Simulation summary

arsenopyrite-type rhodium diantimonide, free holes | HSE06+SOC | Seebeck coefficient (1e+18 cm⁻³ doping, 300 K): 245 μV K⁻¹ | Seebeck coefficient (1e+19 cm⁻³ doping, 300 K): 248 μV K⁻¹ | Seebeck coefficient (1e+20 cm⁻³ doping, 300 K): 112 μV K⁻¹ | Seebeck coefficient (1e+21 cm⁻³ doping, 300 K): 44 μV K⁻¹
ZnK2Cs2P2 [R-3m], +0.75% biaxial strain in the (11-20) plane | r2SCAN meta-GGA | lowest optical phonon frequency at Γ (imaginary shown as negative): 40.01 cm^-1 | mean electronic dielectric constant ε_∞: 4.457 | mean long-wavelength refractive index: 2.111
AuAg2Mn [I4/mmm] | r2SCAN meta-GGA | logarithmic derivative of the magnetic moment with respect to volume: 0.24 | bulk modulus: 113 GPa
RhCrNb2 [P4/mmm] | DFT (PBEsol) | electronic DOS in a window of about ±0.2 eV centered on the Fermi energy: 0.777 states/eV per atom | average Fermi velocity: 3.609 10⁵ m/s
Ga5Ir6Sc [Cmmm] | r2SCAN meta-GGA | density of states at the Fermi level: 0.30 per eV per atom
Al3AgTi [P3m1] | DFT (PBEsol) | lowest optical phonon frequency at Γ (imaginary shown as negative): 123.6 cm^-1
C26H24N2O6 [P-1] | r²SCAN+rVV10 | E above hull: 260 meV atom⁻¹ | cohesive energy E_c: 5.04 eV/atom | density: 1.47 g/cm^3
monoclinic hafnium dioxide, indium-magnesium pair (In_Hf–Mg_Hf) | HSE06 hybrid DFT (remark: shallow levels aren't counted) | most negative stable charge state: -3 e
dry ice (carbon dioxide) | SevenNet-l3i5+D3(BJ) (machine-learned potential) | lowest optical phonon frequency at Γ (imaginary shown as negative): 51.08 cm^-1
Ga3InN3Sb [Pm] | r2SCAN meta-GGA (remark: doubtful) | electronic DOS in a window of about ±0.2 eV centered on the Fermi energy: 0.151 states/eV per atom
CaBe2N2 [I4/mcm], (001) surface | r2SCAN meta-GGA | surface formation energy: 1.08 J/m²
GaRh2CaGe [I4mm] | r2SCAN meta-GGA | ε″ (interband, 3 eV): 11 | ε″ (interband, 5 eV): 5.1
PtIrLa2 [P-3m1] | r2SCAN meta-GGA | electric field gradient V_zz at La: 13.5 ×10²¹ V/m² | EFG asymmetry (La): 0.00 | abs(C_Q) for La: 67.1 MHz | highest zero-field quadrupole resonance frequency of the La nuclei: 14.4 MHz
PdBaGe2 [R-3m] | r2SCAN meta-GGA | mean Ba Bader volume: 27.9 Å^3 | mean Pd Bader volume: 22.4 Å^3 | mean Ge Bader volume: 22.6 Å^3
CdMgP4 [F222] | r2SCAN meta-GGA | modulus of rigidity (G): 26 GPa | Young modulus: 67 GPa
VP2O7 [C2/c] | r²SCAN+U | Néel temperature: 1.2 K | mean-field critical temperature: 2.1 K | T_CW: -0.75 K | energy width of the spin-wave spectrum: 1.4 meV | spin-wave velocity along the fastest direction: 0.54 km/s | lowest magnon propagation speed: 0.23 km/s; vs observed: Néel temperature 1.93 K (from the ³¹P NMR relaxation rate, on a polycrystal)
SnIn [P4/mmm] | r2SCAN meta-GGA | L*: 95 | CIELAB red-green coordinate a*: -1 | b*: 0.00 | CIE 1976 a,b chroma: 1
Zn3Sc [P63/mmc] | r2SCAN meta-GGA | density of states at the Fermi level: 0.41 per eV per atom
Mg2SiO4 [Fd-3m], (310) surface | r²SCAN+rVV10 | surface formation energy: 2.04 J/m²
ErNaS2 [R-3m], conduction electrons | r²SCAN+SOC | Seebeck coefficient (1e+18 cm⁻³ doping, 900 K): -681 μV K⁻¹ | Seebeck coefficient (1e+19 cm⁻³ doping, 900 K): -483 μV K⁻¹ | Seebeck coefficient (1e+20 cm⁻³ doping, 900 K): -288 μV K⁻¹ | Seebeck coefficient (1e+21 cm⁻³ doping, 900 K): -119 μV K⁻¹
Sr2(CN2)Cl2 [C2/m], N on Cl's site | HSE06 hybrid DFT | E(+1/0) - E_VBM: 1.16 eV | E_CBM - E(+1/0): 4.30 eV | E(0/-1) - E_VBM: 2.69 eV | E_CBM - E(0/-1): 2.78 eV | E(-1/-2) - E_VBM: 3.56 eV | E_CBM - E(-1/-2): 1.90 eV
CuBaTeO6 [P312] | r²SCAN shifted to the HSE06 gap | calculated absorption threshold measured from the band-gap energy: 0.12 eV | photon energy at which the direct absorption coefficient reaches 10 μm⁻¹: 1.77 eV | direct optical absorption coefficient α at λ = 589 nm: 0.030 per μm | ideal solar cell efficiency for a 0.5 μm thick absorber with direct absorption only: 22.0 %
rock-salt ThC [Fm-3m] | rev-vdW-DF2 | lattice parameter along the a axis: 5.332 Å; vs observed: a = 5.34 Å (fcc)
HfRbCsF4Br2 [P2/m], 2 + 2 superlattice | M06-SX (remark: doubtful: differences from other cells or methods may come from unequal k-meshes, smearings or other settings) | calculated energy band gap: 6.40 eV